Zn3As2 [P42/nmc], on the r2SCAN structure / HSE06 with spin-orbit coupling / calculated smallest valence-to-conduction band separation at the same k-point 0.51 eV [experiment: Zn3As2 (I41/acd): band gap = 1.0 eV]
monoclinic OsKCl6 [C2/c] / HSE06 / calculated smallest valence-to-conduction band separation at the same k-point 2.21 eV
monoclinic CuSO3 [C2/m] / HSE06 / calculated smallest valence-to-conduction band separation at the same k-point 2.81 eV
orthorhombic SiOF2 [Pnna] / HSE06 / calculated smallest valence-to-conduction band separation at the same k-point 8.41 eV / calculated band gap including spin-orbit coupling 8.41 eV
monoclinic MnNa3Br6 [C2/c] / r2SCAN+U+rVV10 / calculated smallest valence-to-conduction band separation at the same k-point 0.16 eV
orthorhombic PuCoRbS3 [Cmcm] / HSE06 / calculated smallest valence-to-conduction band separation at the same k-point 0.96 eV
CdZnSi2As4 [I-4] / HSE06 / calculated smallest valence-to-conduction band separation at the same k-point 1.66 eV / density ρ 4.86 g/cm^3 / E_hull (compound itself excluded from the hull) 10 meV per atom
Cs2LiScBr6 [R-3m] / HSE06 / calculated smallest valence-to-conduction band separation at the same k-point 4.42 eV / calculated band gap including spin-orbit coupling 4.36 eV
ZrCl4 [P2/c] / HSE06 / calculated smallest valence-to-conduction band separation at the same k-point 4.81 eV / calculated band gap including spin-orbit coupling 4.77 eV
rhombohedral BiAlCdTe [R3m] / r2SCAN+rVV10 / calculated smallest valence-to-conduction band separation at the same k-point 0.44 eV / calculated band gap including spin-orbit coupling 0.00 eV
monoclinic Cu5(NH3)4(CN)6 [P21/c] / HSE06 / calculated smallest valence-to-conduction band separation at the same k-point 3.04 eV
tetragonal AgHF2 [P4/mbm] / HSE06 / calculated smallest valence-to-conduction band separation at the same k-point 3.51 eV / calculated band gap including spin-orbit coupling 3.29 eV
tetragonal PdAg2F4 [I4/mmm] / HSE06 / calculated smallest valence-to-conduction band separation at the same k-point 3.63 eV / calculated band gap including spin-orbit coupling 3.24 eV
monoclinic CmV(PO4)2 [C2] / HSE06 / calculated smallest valence-to-conduction band separation at the same k-point 3.47 eV / calculated band gap including spin-orbit coupling 3.47 eV
triclinic C18H24N2O4 [P-1] / HSE06 / calculated smallest valence-to-conduction band separation at the same k-point 5.39 eV / calculated band gap including spin-orbit coupling 5.37 eV
K2NiF4-type ZnK2F4 / HSE06 / calculated smallest valence-to-conduction band separation at the same k-point 8.13 eV / calculated band gap including spin-orbit coupling 6.80 eV
triclinic HCl3 [P-1] / HSE06 / calculated smallest valence-to-conduction band separation at the same k-point 4.13 eV / calculated band gap including spin-orbit coupling 4.02 eV
RbTmHgTe3 [Cmcm] / r2SCAN+rVV10 (remark: 4f levels left out) / calculated smallest valence-to-conduction band separation at the same k-point 1.22 eV / calculated band gap including spin-orbit coupling 1.00 eV / calculated lowest direct bandgap including spin-orbit interaction 1.00 eV
triclinic B46C13 [P1] / HSE06 / calculated smallest valence-to-conduction band separation at the same k-point 3.89 eV
cubic Sr4SeS3 [Pm-3m] / HSE06 / calculated smallest valence-to-conduction band separation at the same k-point 3.33 eV / calculated band gap including spin-orbit coupling 3.27 eV
C11H21N3 [Cc] / HSE06 / calculated smallest valence-to-conduction band separation at the same k-point 4.51 eV / calculated band gap including spin-orbit coupling 4.51 eV
orthorhombic SnInF5 [Immm] / HSE06 / calculated smallest valence-to-conduction band separation at the same k-point 4.86 eV / calculated band gap including spin-orbit coupling 3.62 eV / calculated lowest direct bandgap including spin-orbit interaction 4.84 eV
K2CuGa3Se6 [C2/c], on the r2SCAN+rVV10 structure / r2SCANh / calculated smallest valence-to-conduction band separation at the same k-point 2.34 eV
trigonal Cr2MgRaO8 [P-3m1] / r2SCAN / calculated smallest valence-to-conduction band separation at the same k-point 2.88 eV / calculated band gap including spin-orbit coupling 2.88 eV
SrMg2BiSb [P3m1] / r2SCAN+rVV10 / calculated smallest valence-to-conduction band separation at the same k-point 1.57 eV / calculated band gap including spin-orbit coupling 0.74 eV
tetragonal Li6Si2O7 [P-421m] / HSE06 / calculated smallest valence-to-conduction band separation at the same k-point 6.90 eV
monoclinic PaAcBa2As4 [P2/m] / HSE06 / calculated smallest valence-to-conduction band separation at the same k-point 0.66 eV / calculated band gap including spin-orbit coupling 0.46 eV / calculated lowest direct bandgap including spin-orbit interaction 0.52 eV
Li8ThSe6 [R-3] / HSE06 / calculated smallest valence-to-conduction band separation at the same k-point 4.02 eV / calculated band gap including spin-orbit coupling 3.71 eV / calculated lowest direct bandgap including spin-orbit interaction 3.97 eV
orthorhombic CdMg2TeSe2 [Cmc21] / HSE06 / calculated smallest valence-to-conduction band separation at the same k-point 2.82 eV / calculated band gap including spin-orbit coupling 2.63 eV / calculated lowest direct bandgap including spin-orbit interaction 2.63 eV
PN2H [P212121] / HSE06 / calculated smallest valence-to-conduction band separation at the same k-point 6.27 eV / calculated band gap including spin-orbit coupling 6.27 eV
FeUI6 [C2/m] / HSE06 / calculated smallest valence-to-conduction band separation at the same k-point 2.55 eV
BiInS3 [P21/m] / HSE06 / calculated smallest valence-to-conduction band separation at the same k-point 2.15 eV / calculated band gap including spin-orbit coupling 1.39 eV [experiment: BiInS3 (Pnma): band gap = 1.3 eV (film, 500 nm, optical absorption)]